Computed values

Compound & Space group & System & observed & Functional & Remark & Result \\
\hline
Co2 Fe7 Lu3 & R-3m & - & - & DFT (r2SCAN) & - & G 69 GPa; E-modulus 174 GPa \\
HfTaInAl & P4mm & - & - & PET-OMat-S (machine-learned potential) & - & lowest optical phonon frequency at Γ (imaginary shown as negative) 79.25 1/cm \\
Al1 Pd3 Si4 Sr2 & P-4m2 & - & - & DFT (r2SCAN) & - & ρλ product along the least favorable axis 30.7 ×10⁻¹⁶ Ω m² \\
Ag1 Ba2 Mg1 Zn2 & Ibam & - & - & DFT (r2SCAN) & - & d ln μ/d ln V of the magnetic moment μ 0.82; incompressibility K 23.7 GPa \\
Hf1 Ir1 Pd1 Zn1 & F-43m & - & - & DFT (r2SCAN) & - & plasma energy ħω_p 5.69 eV; rms electron group velocity at EF 6.62 ×10⁵ m/s; product of resistivity and mean free path 10.2 ×10⁻¹⁶ Ω m² \\
AgSb2F12 & P-1 & -1.6% biaxial strain in the (001) plane & - & rVV10 & - & strain-induced change in total energy 0.869 meV/atom; ⟨σ∥⟩ (tension positive) -0.560 GPa \\
(10-11)-oriented Lu1 O3 Y1 surface & R-3 & 9.3-Å-thick slab & - & hybrid DFT (HSE06) & - & calculated Eg 4.14 eV \\
Ag1 Hf1 Ti1 & I4mm & - & - & DFT (r2SCAN) & without LO-TO splitting & ω_max(Γ) 248 1/cm \\
Si(S0.889Se0.111)2 & Ibam & statistically disordered mixed crystal & - & r2SCAN+rVV10 & - & ⟨dNN(Si–S)⟩ 2.13 Å; ⟨dNN(Si–Se)⟩ 2.27 Å \\
Ga1 N1 O2 Zn2 & Cmc21 & - & - & DFT (r2SCAN) & - & energy separation between the two highest valence bands 0.00 eV \\
As2 Ca4 Cl1 I1 & R-3m & - & - & r2SCAN+D3(BJ)-ATM & - & E_f -1.86 eV per atom \\
NiPd6Sn & P4/mmm & - & - & DFT (r2SCAN) & - & highest spin moment in any atom-centred sphere 1.23 Bohr magnetons \\
tantalum diantimonide & C2/m & - & - & r2SCAN with spin–orbit coupling & The undoped crystal's own electrons and holes change the coefficient by 10 μV/K or more up to 10²⁰ per cm³ at 300 K, up to 10²¹ at 600 K and up to 10²¹ at 900 K, and the second set's often at heavier doping and lower temperature too. Those values, of which some even have their sign reversed, hang on the overlap, and on giving electrons and holes the same relaxation time. HSE06 gives these bands no gap & undoped electrical conductivity over relaxation time along the best-conducting direction at room temperature 40 ×10¹⁸ per Ω m s; undoped electrical conductivity over relaxation time along the best-conducting direction at 600 K 43 ×10¹⁸ per Ω m s; undoped electrical conductivity over relaxation time along the best-conducting direction at 900 K 48 ×10¹⁸ per Ω m s; σ/τ (no doping, second principal direction, T = 300 K) 35 ×10¹⁸ per Ω m s; σ/τ (no doping, second principal direction, T = 600 K) 39 ×10¹⁸ per Ω m s; σ/τ (no doping, second principal direction, T = 900 K) 44 ×10¹⁸ per Ω m s \\
Ca6 O8 Pd1 & Fm-3m & T = 300 K & - & DFT (r2SCAN) & - & median MFP of heat-carrying phonons 66 nm; median velocity of the phonons responsible for heat conduction 3.9 km/s; median phonon lifetime (heat-carrying modes) 16 ps \\
(100)-oriented Ga3 Ir1 surface & P42/mnm & top layer 2 Ga, then Ir, from the bulk band edges & - & DFT (r2SCAN) & - & E_vac − E_CBM 4.13 eV \\
As2 Mn3 Si1 Ti3 & P-62m & - & - & r2SCAN with spin–orbit coupling & - & MAE density -0.22 MJ/m³; magnetic anisotropy energy (MAE) -0.061 meV per magnetic atom; spin magnetisation 0.67 T \\
F6 Li1 Rb1 Sn1 & P312 & - & - & PET-MAD-S 1.6 (machine-learned potential) & - & E_f -2.99 eV per atom \\
(10-10)-oriented Al1 O6 Te1 Y1 surface & P312 & - & - & DFT (r2SCAN) & - & surface energy per unit area 1.50 J/m^2 \\
Ga1 O1 Sc4 Zn1 & Cmcm & - & - & DFT (r2SCAN) & - & interband imaginary permittivity ε″ at 0.5 eV 15; interband imaginary permittivity ε″ at 0.75 eV 41; interband imaginary permittivity ε″ at 1 eV 42; interband imaginary permittivity ε″ at 1.25 eV 36; interband imaginary permittivity ε″ at 1.5 eV 23; interband imaginary permittivity ε″ at 2 eV 18 \\
Ni5 Zn3 & Cmmm & - & - & DFT (r2SCAN) & - & K0 180 GPa \\
Au2 Bi1 In5 Ni2 & P3m1 & - & - & DFT-PBEsol & doubtful: it relaxed to a cell whose proportions differ from the given one's by over 8% & density of states within about 0.2 eV of the Fermi energy 0.466 states/eV per atom \\
Ca1 Pt5 Y4 & P4/mmm & - & - & DFT (r2SCAN) & - & E_f -1.23 eV per atom \\
Sn3GeSe4 & Pm & - & - & hybrid DFT (HSE06) & - & calculated smallest direct band-gap energy Eg,dir 1.43 eV \\
Co5 Ge3 Mn1 & P63/mcm & - & - & DFT (r2SCAN) & the magnetic order is undecided & largest local moment 3.39 Bohr magnetons; magnetization 0.57 T; absolute spin polarisation at the Fermi level 10 %; ferromagnetic stabilization energy relative to the lowest competing magnetic order -33 meV per magnetic atom \\
Li2 Sn1 Te4 Zn1 & Pc & - & - & r2SCAN+rVV10 & - & energy above the hull (EAH) 6 meV/atom; E_coh 2.94 eV per atom; ρ 4.74 g cm⁻³; formation energy with SOC -0.637 eV per atom \\
defect stannite HgIn2Te4 & - & - & - & MS2 & - & E_f -0.26 eV per atom \\
C4H4BrN2O3Rb & P21/c & - & - & r2SCAN+rVV10 & - & average Rb Bader charge 0.89 e; average C Bader charge 1.25 e; average O Bader charge -1.24 e; average N Bader charge -1.34 e; average H Bader charge 0.32 e; average Br Bader charge -0.77 e \\
Ag2 Al3 Ba1 & P6/mmm & - & - & DFT (r2SCAN) & - & colour parameter L* 83; CIE a* -1; b* 9; CIE 1976 a,b chroma 9 \\
amorphous aluminum-nitrogen (50 at.% Al and 50 at.% N) & - & H(N) & - & hybrid DFT (HSE06) & this method failed its lab check in oxides; a learned potential made the glass & σ[ε(+2/+1)] over sites, level referenced to the VBM 0.41 eV; σ[ε(+1/0)] over sites, level referenced to the VBM 0.47 eV; σ[ε(+2/0)] over sites, level referenced to the VBM 0.38 eV \\
C1 F2 Na1 O3 Yb1 & Pnma & - & volume = 12.27 Å³/atom (298 K, diffraction) & DFT (r2SCAN) & - & volume per atom 12.2 Å^3/atom \\
Ce3Ru4Sn13 & Pm-3n & - & - & DFT (r2SCAN) & - & volume per atom 23.3 Å^3/atom \\
Hg3 S1 Te3 Zn1 & R3m & - & - & vdW-DF-cx & doubtful: the gap is so narrow that the bands may be crossed or inverted & calculated Eg 0.04 eV \\